Calculated properties

At the PET-OMAD-S (machine-learned potential) level, α-BeO shows a S at 298.15 K of 14.872 J/(mol K). In the lab, it shows a standard entropy of 14 J/(mol K) (298 K).
According to GGA-PBEsol, cubic ZnAg2Zr (space group Fm-3m) has a lowest optical phonon frequency at Γ (imaginary shown as negative) of 114.2 cm-1, a direction-averaged CLTE at 300 K of 13.56 ppm/K, a mean Gruneisen parameter ⟨γ⟩ (300 K) of 2.156, an isobaric heat capacity at 300 K of 100.20 J/(mol K) and a S at 298.15 K of 167.88 J/(mol K).
According to PET-OMAD-S (machine-learned potential), ScAlN2 (space group P4/mmm) has a S at 298.15 K of 62.76 J/(mol K).
According to GGA-PBEsol, KI (space group Fm-3m) has a direction-averaged CLTE at 300 K of 41.53 ppm/K, a mean Gruneisen parameter ⟨γ⟩ (300 K) of 1.604, an isobaric heat capacity at 300 K of 52.22 J/(mol K) and a S at 298.15 K of 106.84 J/(mol K). In the lab, it shows a linear thermal expansion coefficient of 39.4 10⁻⁶/K (NaCl structure, 300 K, X-ray), a Grüneisen parameter of 1.47 (283 K), a heat capacity of 52.98 J/(mol K) (cubic) and a standard entropy of 106.32 J/(mol K) (298.15 K).
According to GGA-PBEsol, cubic Ru4Nb3TaSb4 (space group P-43m) has a direction-averaged CLTE at 300 K of 5.814 ppm/K, a mean Gruneisen parameter ⟨γ⟩ (300 K) of 1.622, an isobaric heat capacity at 300 K of 282.1 J/(mol K), a S at 298.15 K of 369.5 J/(mol K) and a birefringence Δn (n_e − n_o) of 0.000.
At the PBEsol, harmonic, at constant volume level, Ra2LaBiO6 (space group R-3) shows a vibrational heat capacity at 298 K from PBEsol harmonic phonon calculations of 217 J/(mol K).
According to GGA-PBEsol, rocksalt NaF has a direction-averaged CLTE at 300 K of 32.20 ppm/K, a mean Gruneisen parameter ⟨γ⟩ (300 K) of 1.573, an isobaric heat capacity at 300 K of 47.32 J/(mol K) and a S at 298.15 K of 51.74 J/(mol K). When NaF (Fm-3m) is measured, the linear thermal expansion coefficient is 36 10⁻⁶/K (293 K), the Grüneisen parameter is 1.72 (298.15 K, thermodynamic), the heat capacity is 46.85 J/(mol K) (298 K) and the standard entropy is 51.21 J/(mol K) (298 K).
At the PET-OMAD-S (machine-learned potential) level, O3-RhNaO2 (space group R-3m) shows a direction-averaged CLTE at 300 K of 14.84 ppm/K, a mean Gruneisen parameter ⟨γ⟩ (300 K) of 1.732, an isobaric heat capacity at 300 K of 80.16 J/(mol K) and a S at 298.15 K of 71.92 J/(mol K).
At the PET-OMAD-S (machine-learned potential) level, hcp Sc (space group P63/mmc) shows a lowest optical phonon frequency at Γ (imaginary shown as negative) of 135.3 cm-1, a direction-averaged CLTE at 300 K of 8.436 ppm/K, a mean Gruneisen parameter ⟨γ⟩ (300 K) of 0.731, an isobaric heat capacity at 300 K of 23.98 J/(mol K) and a S at 298.15 K of 34.72 J/(mol K). In experiments on it, the linear thermal expansion coefficient is 10.2 10⁻⁶/K (α, close-packed hexagonal, polycrystal, 297 K), the Grüneisen parameter is 1.17 (hcp, lattice part, thermal expansion and heat capacity), the heat capacity is 6.1 cal/(mol K) (α, 298 K) and the standard entropy is 8.28 cal/(mol K) (α, 298 K).
According to a learned potential, quasi-harmonic to first order, at constant pressure, on a structure that the potential relaxed and DFT didn't, rhombohedral CoNi3O4 (space group R-3m) has a constant-pressure heat capacity at 300 K from a machine-learning potential of 165.6 J/(mol K).
According to PBEsol, harmonic, orthorhombic Au2BaSe2 (space group Fmmm) has a top-to-bottom frequency ratio of the lowest-lying gap in the PBEsol phonon spectrum (1 when there is no gap) of 1.11, a ZPE (PBEsol) of 17.9 meV per atom, a vibrational entropy at 298 K (PBEsol) of 248.0 J/(mol K) and a vibrational heat capacity at 298 K from PBEsol harmonic phonon calculations of 121.5 J/(mol K).
At the PET-OMAD-S (machine-learned potential) level, tetragonal IrCaSi3 (space group I4mm) shows a lowest optical phonon frequency at Γ (imaginary shown as negative) of 131.2 cm-1, a direction-averaged CLTE at 300 K of 13.02 ppm/K, a mean Gruneisen parameter ⟨γ⟩ (300 K) of 1.919, an isobaric heat capacity at 300 K of 114.30 J/(mol K) and a S at 298.15 K of 139.90 J/(mol K).
According to a learned potential, quasi-harmonic to first order, at constant pressure, on a structure that the potential relaxed and DFT didn't, cubic AlAu4 (space group P213) has a constant-pressure heat capacity at 300 K from a machine-learning potential of 124.5 J/(mol K).
At the PBEsol, harmonic level, rhombohedral Sc2ON (space group R-3m) (element: Sc) shows a top-to-bottom frequency ratio of the lowest-lying gap in the PBEsol phonon spectrum (1 when there is no gap) of 1.03, a ZPE (PBEsol) of 67.0 meV per atom, a vibrational entropy at 298 K (PBEsol) of 63.2 J/(mol K), an average Sc vibrational frequency (PBEsol) of 276 cm-1, a Sc-sublattice mean force constant with the PBEsol functional of 216 N/m and a single-axis r.m.s. vibration amplitude of scandium at 0 K calculated with the PBEsol functional of 0.0385 Å.
According to a learned potential, harmonic, on a structure that the potential relaxed and DFT didn't, hexagonal Lu3Si5H (space group P-62m) (element: Si) has an upper edge divided by lower edge of the lowest-frequency gap in the phonon spectrum computed with a machine-learning force field (1 without a gap) of 1.3, a ZPE (MLIP) of 53.9 meV per atom, a MLIP vibrational entropy S_vib at 298 K of 239.4 J/(mol K), a centroid of the Si partial VDOS from a machine-learned force field (MLFF) of 288 cm-1 and an rms displacement of Si along one axis at 298 K from a machine-learned potential of 0.082 Å.
According to GGA-PBEsol, rhombohedral YNaSe2 (space group R-3m) has an isobaric heat capacity at 300 K of 98.20 J/(mol K), a S at 298.15 K of 149.24 J/(mol K), a static refractive index n(0) averaged over directions of 2.492 and a birefringence Δn (n_e − n_o) of -0.353.